Experimental results

composition, source, volume of the conventional unit cell
"Rb2LiNdB2O6 (Pbcm, Z = 4, 296 K, diffraction)", measured, "698.6 Å³, or 14.55 Å³ per atom"
"MnRh (CsCl type (B2), Pm-3m, 2 atoms per cell, X-ray diffraction)", measured, "28.4 Å³, or 14.20 Å³ per atom"
"Ce2Ga12Ni (P4/nbm, 30 atoms per cell, 298 K, diffraction)", measured, "564.9 Å³, or 18.83 Å³ per atom"
"CaSn (base-centered orthorhombic Cmcm, Cmcm, Z = 4, single crystal, single-crystal X-ray diffraction)", measured, "241.5 Å³, or 30.18 Å³ per atom"
"BaZrO3 (cubic perovskite, Pm-3m, Z = 1)", measured, "73.09 Å³, or 14.62 Å³ per atom"
"LiVI2O8 (P21/c, Z = 4, 290 K, diffraction)", measured, "631.7 Å³, or 13.16 Å³ per atom"
"CsNO3 (cubic, Pa-3, 40 atoms per cell, 440 K, X-ray powder diffraction)", measured, "724.2 Å³, or 18.10 Å³ per atom"
"UO3 (α, P-3m1, 4 atoms per cell)", measured, "56.17 Å³, or 14.04 Å³ per atom"
"Cs2AgCeCl6 (elpasolite (cubic K2NaAlF6 type), Fm-3m, 40 atoms per cell, powder X-ray diffraction)", measured, "1298 Å³, or 32.44 Å³ per atom"
"FePH5CO8 (P21/c, 64 atoms per cell, 120 K, diffraction)", measured, "613.5 Å³, or 9.59 Å³ per atom"
"UH16C6SN2O6F2 (P-1, Z = 2, 150 K, diffraction)", measured, "629.6 Å³, or 9.26 Å³ per atom"
"NiS (NiAs type, P63/mmc, 4 atoms per cell)", measured, "54.79 Å³, or 13.70 Å³ per atom"
"AuMn (tetragonal, P4/mmm, 2 atoms per cell)", measured, "33.77 Å³, or 16.89 Å³ per atom"
"BaPtGe (chiral cubic, P213, 12 atoms per cell, single crystal, 300 K, x-ray diffraction)", measured, "307.1 Å³, or 25.59 Å³ per atom"
"CoSb3 (skutterudite, Im-3, Z = 8)", measured, "737.7 Å³, or 23.05 Å³ per atom"
"MgCd(CO3)2 (R-3, hexagonal axes, 30 atoms per cell, powder XRD)", measured, "310.9 Å³, or 10.36 Å³ per atom"
"BaCd2Ge2 (I4/mmm, Z = 2, 298 K, diffraction)", measured, "250.3 Å³, or 25.03 Å³ per atom"
"CaCu5 (CaCu5 type, P6/mmm, 6 atoms per cell)", measured, "92.35 Å³, or 15.39 Å³ per atom"
"Cs2RbGaF6 (cubic Fm-3m, Fm-3m, 40 atoms per cell)", measured, "760.8 Å³, or 19.02 Å³ per atom"
"Mo3Ga (A15, Pm-3n, 8 atoms per cell)", measured, "120.6 Å³, or 15.07 Å³ per atom"
"Li2Pt3B (filled β-Mn type, P4332, Z = 4)", measured, "308.3 Å³, or 12.84 Å³ per atom"
"KPH2O2 (C2/c, 24 atoms per cell, 296 K, diffraction)", measured, "343.8 Å³, or 14.32 Å³ per atom"
"NaMgF3 (Pnma, 20 atoms per cell, 250 K, diffraction)", measured, "224.9 Å³, or 11.25 Å³ per atom"
"Mn4Si7 (Mn4Si7 type, P-4c2, 44 atoms per cell)", measured, "537.5 Å³, or 12.22 Å³ per atom"